Q: What does the study of adsorption in BEEF-vdW (on RPBE's structures) give for the Ta2La3P2N4(001) surface (space group I4/mmm, no. 139)?
A: The BEEF-vdW ensemble uncertainty in the H adsorption energy is 0.05 eV.

Q: What does r2SCAN give for the Cd11Ba(111) surface (space group I4_1/amd, no. 141)?
A: The surface energy σ is 0.75 J/m2.

Task: estimate the HSE06 result for a randomly substituted solid solution of Cu2ZnSi0.625Sn0.375S4 (space group Pmn2_1, no. 31).
Answer: calculated energy gap including spin-orbit interaction 1.90 eV and calculated bandgap bowing coefficient b 0.96 eV

Task: estimate the r2SCAN result for ordered ScMg0.5Zn0.5Rh2 (space group R-3m, no. 166).
Answer: optical reflectivity R at 450 nm 46 %, optical reflectivity R at 550 nm 48 %, optical reflectivity R at 633 nm 56 % and optical reflectivity R at 650 nm 58 %

Task: estimate the PBEsol+D3(BJ) result for a neutral In-site vacancy (site 1 of 7) in In7P6As (space group P1, no. 1) (calculated in a cell of 28 atoms).
Answer: calculated largest Eg near the Fermi energy 0.507 eV and calculated energy gap between occupied and unoccupied states 0.000 eV

Q: What does r2SCAN+U give for VNa2OF4 (space group C2/c, no. 15)?
A: The root mean square displacement (RMSD) of O along the crystallographic a axis at 298 K is 0.115 angstrom, the rms displacement of O along the b axis at 298 K is 0.175 angstrom, the 298 K rms displacement ⟨u_c²⟩^(1/2) of oxygen atoms is 0.149 angstrom, the root mean square displacement (RMSD) of F along the crystallographic a axis at 298 K is 0.128 angstrom, the rms displacement of F along the b axis at 298 K is 0.131 angstrom and the 298 K rms displacement ⟨u_c²⟩^(1/2) of fluorine atoms is 0.113 angstrom.

Q: What does r2SCAN+rVV10 give for Sc7FeBr12 (space group R-3, no. 148)?
A: The electron density-of-states effective mass is 7.4 m0, the effective density of states in the conduction band at room temperature is 5e+20 per cm³, the splitting between the lowest CB and the next like-spin CB is 0.01 eV, the effective mass of holes is 3.2 m0, the mh* (DOS) is 3.7 m0 and the hole effective density of states (Nv) at room temperature is 1.8e+20 per cm³.

Q: What does r2SCAN give for Sr3V2O3S4 (space group P63)?
A: The first-order pressure coefficient of the electronic gap is -12.8 meV/GPa, the calculated dE_g/d ln V is 0.69 eV, the calculated rate of change of the minimum vertical gap with the natural logarithm of volume is 0.81 eV, the logarithmic derivative of the magnetic moment with respect to volume is 0.13 and the bulk modulus under hydrostatic loading is 53.9 GPa.

Task: estimate the r2SCAN result for Al3Sc (space group P6_3/mmc, no. 194).
Answer: shear elastic modulus 74.0 GPa, Young's modulus E 175 GPa, Poisson ratio 0.18, mass density 3.06 g/cc, bulk modulus under hydrostatic loading 92.2 GPa and A^U 0.05
Measurements on Al3Sc (L12 ordered cubic, Pm-3m) find a bulk modulus of 91.5 GPa (298 K). Measurements on Al3Sc (L1_2, Pm-3m) find a Poisson's ratio of 0.22 (298 K). Measurements on Al3Sc (Pm-3m) find a shear modulus of 68 GPa, a Young's modulus of 164.2 GPa (polycrystal, ultrasonic pulse echo) and a density of 3.032 g/cm³ (X-ray density).

Task: estimate the r2SCAN result for Al2Ga3Ni8Mn2Si (space group R3m, no. 160).
Answer: formation energy from the elements -0.41 eV atom⁻¹

Task: estimate the r2SCAN result for the Y5Ge4(100) surface (space group Cmce, no. 64) (Ge-terminated, with 2 Y beneath).
Answer: average surface stress (fxx + fyy)/2 (positive in tension) 1.0 N/m

Task: estimate the r2SCAN+rVV10 result for MgCs2H4 (space group Pnma, no. 62).
Answer: mass density 3.10 g/cc, energy above the convex hull of competing phases 13 meV per atom and cohesion energy 2.17 eV atom⁻¹

Q: What does r2SCAN+rVV10 give for Bi2Cs2O5 (space group P1, no. 1)?
A: The mass density is 6.43 g/cc, the energy above the convex hull of competing phases is 18 meV per atom and the cohesion energy is 3.67 eV atom⁻¹.

Q: What does r2SCAN+U+rVV10 give for CrSrRbCl6 (space group P-31c, no. 163)?
A: The electric field gradient Vzz at Cl is 11.5 ×10²¹ V/m², the asymmetry parameter of the electric field gradient at Cl is 0.29, the modulus of the chlorine nuclear quadrupole coupling e²Qq/h is 22.8 MHz and the highest-frequency Cl NQR line is 11.5 MHz.

Task: estimate the r2SCAN result for Co3MoHf2 (space group P6_3/mmc, no. 194).
Answer: cell volume per atom 14.8 A^3/atom

Task: estimate the r2SCAN+rVV10 result for MnAg2P2S6 (space group C2/c, no. 15).
Answer: single-crystal elastic constant C11 115 GPa, single-crystal elastic constant C12 53.3 GPa, single-crystal elastic constant C13 14.9 GPa, single-crystal elastic constant C22 119 GPa, single-crystal elastic constant C23 14.7 GPa and single-crystal elastic constant C33 44.0 GPa

Q: What does r2SCAN+rVV10 give for AcSBr (space group P21/c)?
A: The avg. Bader vol. (Ac) is 25.2 Å^3, the avg. Bader vol. (S) is 31.7 Å^3 and the avg. Bader vol. (Br) is 39.7 Å^3.

Task: estimate the r2SCAN+U result for Mo2FeTlO8 (space group Pnma, no. 62).
Answer: molybdenum 4d occupation number per atom 3.4, occupied Mo 4d band centre relative to the VBM -3.67 eV, oxygen 2p occupation number per atom 4.8 and occupied O 2p band centre relative to the VBM -2.09 eV

Task: estimate the r2SCAN result for Al5RhY (space group P4/mmm, no. 123).
Answer: bare Drude plasma energy 4.95 eV, lowest principal unscreened plasma frequency 3.75 eV, lowest plasmon frequency 15.94 eV, αs (opaque sample) 44 %, fraction of daylight transmitted by a 10-nm-thick film 23 % and width of the hyperbolic region 0.00 eV

Q: What does r2SCAN+rVV10 give for rock-salt ThSe(100) on top of hexagonal Hf5Al3N(10-10)?
A: The work of separation (WoS) is 1.57 J/m2, the shortest interatomic distance across the interface is 2.73 angstrom and the CPD is -1.94 eV.

Q: What does r2SCAN give for CaRhSn2 (space group Cmcm)?
A: The K0 is 75 GPa.

Task: estimate the r2SCAN result for Sc2Se2Te (space group Immm) (-0.5% biaxial strain in the (001) plane).
Answer: hole eff. mass (directional harmonic avg.) 0.252 m0, energy difference ΔE with respect to the unstrained lattice 0.534 meV per atom and mean in-plane stress (negative in compression) -0.635 GPa

Q: What does r2SCAN+rVV10 give for Rb2TiP2 (space group Ibam) (at 600 K)?
A: The median phonon group velocity (heat-carrying modes, minimum-κ direction) is 1.4 km/s and the median relaxation time of heat-carrying phonons along the lowest-κ direction is 3.1 ps.

Q: What does r2SCAN+rVV10 give for Ba(OH)2·H2O (space group Pmc21)?
A: The barium 5p occupation number per atom is 5.9, the occupied Ba 5p band centre relative to the VBM is -10.12 eV, the oxygen 2p occupation number per atom is 5.2, the occupied O 2p band centre relative to the VBM is -2.34 eV, the hydrogen 1s occupation number per atom is 0.3 and the occupied H 1s band centre relative to the VBM is -5.78 eV.

Q: What does HSE06 give for VSn2F6 (space group C2/c, no. 15)?
A: The magnitude of the largest V magnetic moment within atomic spheres is 2.29 Bohr magnetons.

Task: estimate the r2SCAN with HSE06's shift result for a-Ti0.4Ge0.37La0.23O1.89 (remark: a learned potential made the glass).
Answer: calculated E_Tauc 4.45 eV and RI at 633 nm 2.065

Q: What does r2SCAN+rVV10 give for cubic TiIr3(111) on top of hexagonal Pm(0001)?
A: The work of separation (WoS) is 3.88 J/m2, the shortest interatomic distance across the interface is 2.68 angstrom and the CPD is 1.63 eV.

Q: What does r2SCAN give for AcMg4In2 (space group R-3m)?
A: The cell volume per atom is 26.4 A^3/atom.

Q: What does r2SCAN give for EuGeB2O6 (space group R-3, no. 148)?
A: The calculated VBM–CBM gap is 0.40 eV.

Task: estimate the r2SCAN result for VAlN2 (space group P6_3/mmc, no. 194).
Answer: cell volume per atom 8.3 A^3/atom

Task: estimate the r2SCAN result for IrSc2Si3 (space group Cm, no. 8).
Answer: volume-specific absorption cross-section σ_abs/V of a small sphere in H₂O (400–700 nm) 13 μm²/μm³ and volume-specific absorption cross-section σ_abs/V of a small sphere in H₂O (700–1350 nm) 4.5 μm²/μm³

Task: estimate the r2SCAN result for La6ON5 (space group C2/m, no. 12).
Answer: optical reflectivity R at 450 nm 20 %, optical reflectivity R at 550 nm 20 %, optical reflectivity R at 633 nm 19 % and optical reflectivity R at 650 nm 19 %